First-principles data

DFT-PBEsol predicts that InGaPAs (P3m1) has a lattice constant a of 4.056 angstrom, a unit-cell parameter c of 6.743 angstrom, a crystal density of 5.020 g cm⁻³, an avg. NN distance rNN of 2.472 angstrom, a distance from phosphorus to the closest atom in its first coordination shell of 2.445 angstrom and a distance from P to its farthest first-shell neighbor of 2.547 angstrom.

DFT-PBEsol predicts that Au substituting for Ni (next to 6 Si) in WNiSi (Amm2) (25% Au) has a lattice constant a of 7.662 angstrom, a b of 4.872 angstrom, a unit-cell parameter c of 8.315 angstrom, an average distance from the dopant site to its 6 nearest neighbors of 2.445 angstrom and a ΔV_atom/V_atom of 6.170 %.

DFT-PBEsol predicts that zinc blende cadmium telluride (+2.25% biaxial strain in the (111) plane) has a lattice constant a of 6.529 angstrom, a crystal density of 5.734 g cm⁻³, an avg. NN distance rNN of 2.809 angstrom, a distance from tellurium to the closest atom in its first coordination shell of 2.809 angstrom, a distance from Te to its farthest first-shell neighbor of 2.834 angstrom and a strain perpendicular to the (111) plane of -1.804 %. In experiments on unstrained CdTe (F-43m), a = 6.482 Å. In experiments on unstrained CdTe (zincblende, F-43m), the density is 5.87 g/cm³.

DFT-PBEsol predicts that delafossite ScCuO2 (R-3m) (+3% biaxial strain in the (10-10) plane) has a lattice constant a of 3.175 angstrom, a unit-cell parameter c of 17.49 angstrom, a crystal density of 4.467 g cm⁻³, an avg. NN distance rNN of 1.922 angstrom, a distance from copper to the closest atom in its first coordination shell of 1.860 angstrom and a distance from Cu to its farthest first-shell neighbor of 1.860 angstrom. In experiments on unstrained ScCuO2 (3-layer polytype, R-3m), a = 3.22, c = 17.1 Å (powder).

PBE+D3(BJ) predicts that Sb substituting for Se (site 1 of 6) in W3MoSe6Te2 (P3m1) (1 in 18) has a lattice constant a of 3.337 angstrom, a unit-cell parameter c of 26.04 angstrom, an average distance from the dopant site to its 3 nearest neighbors of 2.741 angstrom and a ΔV_atom/V_atom of 0.267 %.

DFT-PBEsol predicts that InAlN2 (R3m) (+3% biaxial strain in the (0001) plane) has a lattice constant a of 3.400 angstrom, a unit-cell parameter c of 16.16 angstrom, a crystal density of 5.229 g cm⁻³, an avg. NN distance rNN of 1.973 angstrom, a distance from nitrogen to the closest atom in its first coordination shell of 1.869 angstrom and a distance from N to its farthest first-shell neighbor of 2.184 angstrom.

DFT-PBEsol gives AlB2-type HfB2 (P6/mmm) a lattice constant a of 3.127 angstrom, a unit-cell parameter c of 3.448 angstrom, a crystal density of 11.38 g cm⁻³ and an avg. NN distance rNN of 2.036 angstrom. Measurements on HfB2 (P6/mmm) find a = 3.142, c = 3.476 Å and a density of 11.19 g/cm³.

DFT-PBEsol predicts that ruthenium dioxide (RuO₂) (P4₂/mnm) (+2.25% uniaxial strain along [110]) has a lattice constant a of 4.520 angstrom, a unit-cell parameter c of 3.064 angstrom, a crystal density of 7.061 g cm⁻³, an avg. NN distance rNN of 1.949 angstrom, a distance from ruthenium to the closest atom in its first coordination shell of 1.931 angstrom and a distance from Ru to its farthest first-shell neighbor of 1.985 angstrom. When unstrained RuO2 (rutile, P42/mnm) is measured, a = 4.492, c = 3.107 Å (Guinier X-ray diffraction) and the density is 7.1 g/cm³.